Experiments find that Zr3Al (Cu3Au type, Pm-3m, 4 atoms per cell) has a conventional cell volume of 83.57 Å³.
Experiment gives Sr5(PO4)3F (apatite, P63/m, Z = 2) a conventional cell volume of 594.4 Å³.
Experiments find that VAgH2O4 (Pnma, 32 atoms per cell, diffraction) has a conventional cell volume of 411.8 Å³.
Experiment gives EuB6 (cubic hexaboride, Pm-3m, Z = 1, diffraction) a conventional cell volume of 73.31 Å³.